Computed values

formula & space group & system & functional & result & expt. \\
\hline
indium(II) selenide (InSe) & R3m, #160 & - & PBE+D3(BJ) & lattice constant a 4.025 Å; lattice constant c 24.83 Å; density 5.543 g/cm³; mean distance to the nearest neighbour 2.655 Å; mean spacing of the layers 8.277 Å & a = 4.015 Å (rhombohedral), density 5.53 g/cm³ (rhombohedral) \\
Hf$_3$GeO$_8$ & Cmmm, #65 & at a pressure of 9 GPa & r2SCAN & lattice constant a 6.970 Å; lattice constant b 9.851 Å; lattice constant c 3.474 Å; density 10.25 g/cm³; mean distance to the nearest neighbour 2.096 Å; shortest distance from O to its first shell of neighbours 2.067 Å & - \\
β-H$_2$CdO$_2$ & - & under biaxial strain of -0.8% in the (0001) plane & PBE+D3(BJ) & lattice constant a 3.528 Å; lattice constant c 4.625 Å; density 4.878 g/cm³; mean distance to the nearest neighbour 1.251 Å; strain normal to the (0001) plane 0.693 % & unstrained H2CdO2 (CdI2 type, P-3m1): a = 3.48, c = 4.67 Å; unstrained H2CdO2 (hexagonal, P-3m1): density 4.79 g/cm³ \\
Mn5Si3-type pentamolybdenum trisilicide & - & - & PBE & lattice constant a 7.298 Å; lattice constant c 5.072 Å & a = 7.28 Å (Mn5Si3 type, carbon-stabilised) \\
ZnGeO$_2$ & - & two-dimensional (2D) nanosheet & PBE & lattice constant a 3.849 Å; mean distance to the nearest neighbour 2.025 Å; height between the outermost atoms 1.436 Å; mean distance from Ge to its 4 nearest neighbours 2.149 Å & - \\
barium triselenide (BaSe$_3$) & P$\bar{4}$2$_1$m, #113 & - & PBEsol & lattice constant a 7.221 Å; lattice constant c 4.134 Å; density 5.766 g/cm³; mean distance to the nearest neighbour 2.630 Å & a = 7.287, c = 4.252 Å (single crystal, single-crystal X-ray diffraction), density 5.52 g/cm³ (BaS3 type, X-ray powder diffraction) \\
GaAl$_3$B$_2$P$_6$ & Cm, #8 & - & PBE & lattice constant a 13.71 Å; lattice constant b 3.611 Å; lattice constant c 8.767 Å & - \\
zinc metagermanate (ZnGeO$_3$) & C2/c, #15 & - & PBE & lattice constant a 10.22 Å; lattice constant b 9.532 Å; lattice constant c 5.490 Å; density 4.933 g/cm³; mean distance to the nearest neighbour 1.823 Å; β of the conventional cell 110.5 ° & - \\